* Ac2NiMnO6 (C2/m): r²SCAN+U calculated least direct gap 2.32 eV, calculated band gap with spin-orbit coupling 1.51 eV
* KCaCrCl6 (P-31c): hybrid DFT (HSE06) calculated least direct gap 4.31 eV
* 27H-SiC: hybrid DFT (HSE06) calculated least direct gap 4.08 eV, calculated band gap with spin-orbit coupling 2.85 eV; vs expt.: SiC (3C, F-43m): smallest direct gap 5.8 eV (X5v-X1c critical point transition, assigned with band calculation, reflectivity); SiC (4H, P63mc): band gap 3.2 eV (scanning tunnelling spectroscopy)
* Ba4Al6O12Te (I-43m): hybrid DFT (HSE06) calculated least direct gap 3.71 eV, calculated band gap with spin-orbit coupling 3.51 eV
* wurtzstannite Cu2ZnSiSe4: hybrid DFT (HSE06) calculated least direct gap 1.68 eV, calculated band gap with spin-orbit coupling 1.64 eV; vs expt.: smallest direct gap 2.35 eV (wurtz-stannite, 300 K), band gap 2.2 eV (wurtz-stannite, indirect, E parallel to c, extrapolated to 0 K)
* LaMnF6 (P-1): hybrid DFT (HSE06) calculated least direct gap 4.23 eV, density 4.64 g/cm³
* Ba3SbAs (P21/c): hybrid DFT (HSE06) calculated least direct gap 1.20 eV, calculated band gap with spin-orbit coupling 1.10 eV, calculated least direct gap with spin-orbit coupling 1.14 eV
* olshanskyite (Ca2[B3O3(OH)6](OH)·3H2O): hybrid DFT (HSE06) calculated least direct gap 7.12 eV, calculated band gap with spin-orbit coupling 7.08 eV
* Sr2Ti3O8 (C2/m): hybrid DFT (HSE06) calculated least direct gap 4.66 eV
* TlI3 (R-3m): r²SCAN+rVV10 calculated least direct gap 1.42 eV, calculated band gap with spin-orbit coupling 0.72 eV
* t-ZrO2: hybrid DFT (HSE06) calculated least direct gap 5.80 eV; vs expt.: ZrO2 (tetragonal, P42/nmc): smallest direct gap 5.87 eV (film, nanostructure, 5 nm layers in Al2O3 nanolaminate, Al2O3 absorption subtracted, optical transmission and reflection)
* Cs3K2TlBr6 (C2/m): hybrid DFT (HSE06) calculated least direct gap 4.72 eV, calculated band gap with spin-orbit coupling 4.36 eV, calculated least direct gap with spin-orbit coupling 4.44 eV
* PdPtCl6 (C2/m): r²SCAN+rVV10 calculated least direct gap 0.86 eV, calculated band gap with spin-orbit coupling 0.60 eV
* VRe2Se4 (P1): DFT (r2SCAN) calculated least direct gap 0.09 eV, calculated band gap with spin-orbit coupling 0.00 eV
* LiSr2CuN2 (P42/mnm): DFT (r2SCAN) calculated least direct gap 0.54 eV
* ScHO (R-3m): hybrid DFT (HSE06) calculated least direct gap 4.04 eV, density 3.42 g/cm³, energy above competing phases 52 meV/atom
* ErCl3 (P63/mmc): hybrid DFT (HSE06) (remark: 4f levels left out) calculated least direct gap 4.65 eV, calculated band gap with spin-orbit coupling 4.63 eV
* KGaCr2O8 (C2/m): hybrid DFT (HSE06) calculated least direct gap 3.88 eV, calculated band gap with spin-orbit coupling 3.74 eV
* Ba2YScTe5 (Cmc21): hybrid DFT (HSE06) calculated least direct gap 1.83 eV, calculated band gap with spin-orbit coupling 1.39 eV, calculated least direct gap with spin-orbit coupling 1.64 eV
* C10H14Cl2N4OZn (P-1): hybrid DFT (HSE06) calculated least direct gap 4.76 eV, calculated band gap with spin-orbit coupling 4.76 eV
* wurtzite BeO (P63mc): hybrid DFT (HSE06) calculated least direct gap 9.62 eV; vs expt.: band gap 10.6 eV
* CaCr3O(PO4)3 (P21/m): hybrid DFT (HSE06) calculated least direct gap 2.97 eV
* CrCmO4 (I4122): hybrid DFT (HSE06) calculated least direct gap 2.29 eV, calculated band gap with spin-orbit coupling 1.91 eV
* Ca3Ge2As4 (P21/c): hybrid DFT (HSE06) calculated least direct gap 1.29 eV, calculated band gap with spin-orbit coupling 1.20 eV
* defect chalcopyrite ZnGa2Te4: hybrid DFT (HSE06) calculated least direct gap 1.99 eV, calculated band gap with spin-orbit coupling 1.49 eV, calculated least direct gap with spin-orbit coupling 1.68 eV; vs expt.: band gap 1.35 eV (defect chalcopyrite, 298 K), band gap 1.35 eV (defect chalcopyrite, 298 K, structure uncertain)
* Sr3As2O6 (R-3c): hybrid DFT (HSE06) calculated least direct gap 4.65 eV, calculated band gap with spin-orbit coupling 4.59 eV
* Cs2RbCo2F7 (Imm2): r²SCAN+U calculated least direct gap 3.93 eV
* K3SmGa3B12S12I (P6322), on the r2SCAN structure: hybrid DFT (HSE06) (remark: 4f levels left out) calculated least direct gap 3.45 eV; vs expt.: optical gap 2.35 eV (diffuse reflectance)
* Rb3UPu2Te6 (C2/m): r²SCAN+rVV10 calculated least direct gap 0.13 eV
* ordered In0.5Ga0.5S (P21/m): hybrid DFT (HSE06) calculated least direct gap 2.12 eV, calculated band gap with spin-orbit coupling 2.12 eV
* CsKPdC2 (P41212): hybrid DFT (HSE06) calculated least direct gap 2.44 eV
* Ag2MgSnS4 (I-4): hybrid DFT (HSE06) calculated least direct gap 1.93 eV, calculated band gap with spin-orbit coupling 1.92 eV, calculated least direct gap with spin-orbit coupling 1.92 eV